DFT results

DFT-r2SCAN predicts that Na2TiO3 in C2/c has a lowest Γ-point phonon frequency excluding acoustic modes (imaginary reported as negative) of 149.6 cm-1, an average electronic part of the relative permittivity of 3.060 and an orientationally averaged refractive index in the long-wavelength limit of 1.749. PET-OMat-S (machine-learned potential) predicts that Zr2Cu2Si2AsP in P4mm has a ΔH_f of -0.67 eV/atom. DFT-r2SCAN predicts that CaMg(AsO4)(OH) in P212121 has a mass density of 3.71 g cm⁻³, an energy relative to the most stable decomposition products of -18 meV/atom and an atomization energy per atom of 4.88 eV/atom. Experimentally, it has a density of 3.79 g/cm³ (adelite, calculated from X-ray cell). a dielectric-dependent hybrid with spin–orbit coupling predicts that K0.5Ag0.5NbO3/BaTiO3 on AgNbO3(001) has a valence band offset (K0.5Ag0.5NbO3 relative to BaTiO3) of 0.0567 eV, a calculated bandgap of K0.5Ag0.5NbO3 of 2.68 eV and a calculated bandgap of BaTiO3 of 3.20 eV. r2SCAN+rVV10 with HSE06 band edges gives the 1L phosphorene/Os(0001) interface (remark: the sheet didn't stay whole; this method failed a lab check: a barrier's change between two contacts, against spectra) a Schottky barrier Φ_n of 0.427 eV and a Schottky barrier Φ_p of 1.09 eV. r2SCAN+rVV10 gives SnP2Se3S3 in R3 (at a temperature of 600 K) an intragranular κ_lat along the a axis (grain size 100 nm) of 1.5 W/(m K), an intragranular κ_lat along the b axis (grain size 100 nm) of 1.5 W/(m K) and a lattice contribution to the thermal conductivity along c within one grain of size 100 nm of 0.45 W/(m K). r2SCAN+rVV10 predicts that Sr3In2P4 in Pnnm (at 600 K) has a third-order anharmonic force in classically sampled thermal configurations as a percent of the harmonic force of 27, a 100 × τ_4ph⁻¹/τ_total⁻¹ for heat-carrying modes of 17 and a tunnelling contribution as a percentage of thermal conductivity of 12. DFT-r2SCAN gives Nd2MgRuO6 in P21/c a root-mean-square displacement of Nd along one axis at 0 K of 0.033 Å, a root-mean-square displacement of Mg along one axis at 0 K of 0.047 Å, a root-mean-square displacement of Ru along one axis at 0 K of 0.030 Å and a root-mean-square displacement of O along one axis at 0 K of 0.056 Å. r2SCAN+rVV10 gives Rb2BrF in P4/nmm an E_hull of 30 meV/atom, an atomization energy per atom of 3.43 eV/atom and a mass density of 3.54 g cm⁻³. r2SCAN+rVV10 predicts that Tl3TeS3 in C2/m has a Fermi-level density of states g(E_F) in the presence of SOC of 0.08 per eV per atom. DFT-HSE06 predicts that KInSe2 in P-3m1 (in the KScSe2 lattice) has a calculated E_g of 2.16 eV. Measurements on KInSe2 (C2/c) find a band gap of 2.71 eV (film, UV/visible spectroscopy). r2SCAN with spin–orbit coupling gives holes in the valence band of Ag2CuSbSe4 in I-42m (remark: The undoped crystal's own electrons and holes change the coefficient by 10 μV/K or more up to 10²⁰ per cm³ at 300 K, up to 10²¹ at 600 K and up to 10²¹ at 900 K, and the second set's often at heavier doping and lower temperature too. Those values hang on the overlap, and on giving electrons and holes the same relaxation time. r2SCAN can close a real gap) a Seebeck coefficient (1e+18 cm⁻³ doping, 600 K) of 16 uV/K, a Seebeck coefficient (1e+19 cm⁻³ doping, 600 K) of 17 uV/K, a Seebeck coefficient (1e+20 cm⁻³ doping, 600 K) of 29 uV/K and a Seebeck coefficient (1e+21 cm⁻³ doping, 600 K) of 74 uV/K. PET-OMat-S (machine-learned potential) gives FePd3Ag in Cmcm a ΔH_f of -0.03 eV/atom. DFT-r2SCAN gives YCuSe2 in P2/m a hole conductivity effective mass (directional harmonic mean) of 0.391 mₑ. HISS gives lime (CaO) (structure relaxed at the r²SCAN level) a calculated E_g of 6.19 eV. Experiment gives it a band gap of 6.9 eV (direct, from optical data). DFT-r2SCAN predicts that the (210) surface of AgBF4 in Pnma (ending in F over F, F and AgBF, from the bulk band edges) has a surface electron affinity χ of 4.23 eV. HISS predicts that NiSe in P42/mmc has an atomic volume of 18.6 Å3/atom. Experimentally, NiSe (P63/mmc) has a volume of 15.55 Å³/atom (diffraction). DFT-r2SCAN gives the 119Sn Mössbauer spectrum of YAg2Sn2 in I4/mmm an isomer shift (IS) at the Sn site relative to CaSnO3 or SnO2 of 1.74 mm/s, a tin quadrupole splitting Δ of -0.73 mm/s, a main component V_zz of the EFG tensor at Sn of 8.87 ×10²¹ V/m² and an EFG asymmetry (Sn) of 0.00. PET-OMat-S (machine-learned potential) predicts that Ag2AuSn in P3m1 (remark: without LO-TO splitting) has a top zone-centre optical mode of 148 cm-1. DFT (LDA) gives ordered GaP0.6As0.4 in C2 (remark: doubtful: it includes the strain energy of another functional's geometry) a ΔH_f of -0.36 eV/atom. DFT-r2SCAN gives CaZnIn3 in I4mm an energy width ΔE of the hyperbolic window of 0.34 eV and an average interband dielectric loss factor ε″ over the 800–2500 nm band of 24. r2SCAN+rVV10 gives Hf3Fe4Sn in R-3m an atomic volume of 14.8 Å3/atom. DFT-r2SCAN gives La5Sc5Si6 in Amm2 a total magnetic moment per atom of 0.31 μB/atom. r2SCAN with spin–orbit coupling predicts that holes in In2SeS in P3m1 (remark: The undoped crystal's own electrons and holes change the coefficient by 10 μV/K or more up to 10¹⁸ per cm³ at 900 K, and the second set's often at heavier doping and lower temperature too. Those values hang on the gap, and on giving electrons and holes the same relaxation time. r2SCAN usually makes a gap too narrow. HSE06 gives these bands a gap of 1.04 eV) has a Seebeck coefficient (1e+18 cm⁻³ doping, 300 K) of 494 uV/K, a Seebeck coefficient (1e+19 cm⁻³ doping, 300 K) of 300 uV/K, a Seebeck coefficient (1e+20 cm⁻³ doping, 300 K) of 128 uV/K and a Seebeck coefficient (1e+21 cm⁻³ doping, 300 K) of 34 uV/K. r2SCAN with the coupling to phonons gives ScMgTiB6 in P6mm an electronic specific heat coefficient γ calculated with r2SCAN of 5.07 mJ/(mol K²). DFT-r2SCAN predicts that BaLaAu2Sn2 in P-3m1 has a Ba local moment of 0.04 Bohr magnetons, a La local moment of 0.04 Bohr magnetons, an Au local moment of 0.03 Bohr magnetons and a Sn local moment of 0.07 Bohr magnetons. DFT-r2SCAN predicts that Ti6BeSb2 in P-62m has a bulk resistivity times mean free path along the axis where the product is largest of 66.4 ×10⁻¹⁶ Ω m². DFT-r2SCAN predicts that Mg5ZnO6 in C2/m has an avg. on-site spring constant k of Mg of 188 N/m, an avg. on-site spring constant k of Zn of 150 N/m and an avg. on-site spring constant k of O of 191 N/m. Boltzmann equation in r2SCAN+rVV10 gives MoAs2Te2 in P3m1 (temperature: 300) an isotropically averaged lattice contribution to the thermal conductivity at 300 K (vdW-corrected r2SCAN) of 15.7 W/(m K), a smallest eigenvalue of the κ_L tensor at 300 K (r2SCAN-BTE) of 0.44 W/(m K), a lattice thermal conductivity anisotropy ratio κ_max/κ_min at 300 K (BTE, r2SCAN) of 52.76, an average phonon broadening relative to mode frequency at 300 K from the BTE with the r2SCAN functional of 0.50 % and a proportion of κ_L due to wave-like phonon tunnelling at 300 K (Boltzmann equation, r2SCAN) of 0.00 %. r2SCAN and r2SCAN+rVV10 predicts that Cs2UO2Cl4 in C2/m has a static dielectric constant of 5.7. DFT-r2SCAN gives ZrTi3Ni2 in C2/m a J_s of 0.052 T and a spin polarization P at the Fermi energy of 3 %. DFT-r2SCAN predicts that orthorhombic Tb2TiO5 (at a temperature of 600 K) has a heat-carrier mean free path (median) of 33 nm, a median speed of heat-carrying phonons of 3.0 km s⁻¹ and a median lifetime of heat-carrying phonons of 9.7 ps.